Simulation summary

calcium metaniobate (space group C2/m), CB electrons by HSE06 with spin–orbit coupling → Seebeck coefficient at 600 K (doping 1e+18 per cm³) -668 μV/K, Seebeck coefficient at 600 K (doping 1e+19 per cm³) -470 μV/K, Seebeck coefficient at 600 K (doping 1e+20 per cm³) -278 μV/K, Seebeck coefficient at 600 K (doping 1e+21 per cm³) -126 μV/K
AlSeCl7 (space group P1) by r2SCAN+rVV10 → elastic constant (C24) 0.0 GPa, elastic constant (C25) -0.7 GPa, elastic constant (C26) -0.4 GPa, elastic constant (C34) 1.0 GPa, elastic constant (C35) -0.7 GPa, elastic constant (C36) 0.4 GPa
strontium thioaluminate (space group I422) by DFT-HSE06 → volume 23.7 Å³ per atom
cobalt nickel cyclotetraphosphate (space group C2/c), at 300 K by r2SCAN+U → lattice thermal conductivity within one 100 nm grain (a) 1.5 W/(m K), lattice thermal conductivity within one 100 nm grain (b) 1.7 W/(m K), lattice thermal conductivity within one 100 nm grain (c) 1.6 W/(m K)
C15H16INO3 (space group P21) by r2SCAN+rVV10 shifted to the HSE06 gap → refractive index at 589 nm (at 11° from a) 1.68, refractive index at 589 nm (along b) 1.78, refractive index at 589 nm (at 20° from c) 1.79
NaNpO2(CO3) (space group Pmn21) by r2SCAN+U → field gradient Vzz (Na) -0.81 ×10²¹ V/m², field gradient's asymmetry (Na) 0.38, quadrupole coupling size (Na) 2.05 MHz, highest NQR line (Na) 1.05 MHz, field gradient Vzz (C) 2.81 ×10²¹ V/m², field gradient's asymmetry (C) 0.09
TiTa3Ga2C2 (space group P3m1) by DFT-r2SCAN → elastic constant (C11) 347 GPa, elastic constant (C12) 113 GPa, elastic constant (C13) 133 GPa, elastic constant (C33) 317 GPa, elastic constant (C44) 143 GPa, elastic constant (C14) 3.6 GPa
Bi6UO12 (space group R-3) by DFT-HSE06 → calculated least direct gap 3.33 eV, calculated band gap with spin-orbit coupling 3.02 eV, calculated least direct gap with spin-orbit coupling 3.07 eV
SrBi2O6 (space group P-31m) by RS-DDH → calculated band gap 3.24 eV [experiment: optical gap 1.93 eV (diffuse reflectance)]
B2 HoZn by DFT-r2SCAN → states at the Fermi level 0.99 per eV per atom
TaPt3 in contact with H-terminated diamond(111) by r2SCAN with HSE06 band edges (remark: this method failed its lab check) → electron barrier 4.73 eV, hole barrier 0.57 eV
ThCr2Si2-type YIr2Si2 by DFT-r2SCAN → volume 16.4 Å³ per atom [experiment: YIr2Si2 (P4/nmm): volume 16.12 Å³/atom (293 K, diffraction)]
CuMnS2 (102) surface (space group I-42d) by DFT-r2SCAN → work function 5.70 eV
Ag2FeTeO6 (space group P21/c) by r2SCAN+U → sizes of spin moments (with spin-orbit coupling, Ag) 0.24 μB, sizes of spin moments (with spin-orbit coupling, Fe) 3.95 μB, net spin moment (with spin-orbit coupling) 0.98 μB per formula unit
Ba2ZnS3 (100) surface (space group Pnma), Ba termination above S and S, from the bulk band edges by DFT-HSE06 → surface electron affinity 1.41 eV
InAl2SbAs2 (space group P3m1) by DFT-r2SCAN → density 4.533 g/cm³, mean distance to the nearest neighbour 2.539 Å, lattice constant a 4.234 Å, lattice constant c 10.39 Å, mean distance from the Sb site to its 4 nearest neighbours 2.638 Å
MnCoTiSi2 (space group I-4m2) by DFT (LDA) → lowest optical phonon at the zone centre (negative if imaginary) 157.5 cm⁻¹
Rb2CeCu3Te5 (space group C2/m) by r2SCAN+rVV10 → nearest neighbours (Cu–Te) 2.58 Å, nearest neighbours (Cu–Cu) 2.64 Å, nearest neighbours (Te–Te) 2.93 Å, nearest neighbours (Ce–Te) 3.16 Å, nearest neighbours (Rb–Te) 3.63 Å
Ag2HgSnS4 (110) surface (space group I-42m), a half layer of Ag termination above S, from the bulk band edges by r2SCAN+rVV10 → surface electron affinity 6.05 eV
gamma-trigermanium tetranitride, at 600 K by DFT-r2SCAN → cubic forces at classical thermal displacements percent of harmonic 16, four phonon percent of heat carrying phonons scattering 5, tunnelling percent of conductivity 3
monoclinic HfO2 (space group P21/c), Al on Hf's site next to Sn on Hf's site by DFT-HSE06 (remark: shallow levels aren't counted) → lowest stable charge -3 e
K2OsNCl5 (space group Pnma) by DFT-HSE06 → calculated least direct gap 3.34 eV, calculated band gap with spin-orbit coupling 3.30 eV, calculated least direct gap with spin-orbit coupling 3.30 eV
Y3Zn2Al (space group P-3m1) by DFT-r2SCAN → permittivity at 633 nm (ε1) 3.8, permittivity at 633 nm (ε2) 22
ordered Cd0.2Hg0.8S (010) surface (space group Cm), 6.2 Å film by PET-MAD-S 1.6 (machine-learned potential) → surface energy 0.32 J/m²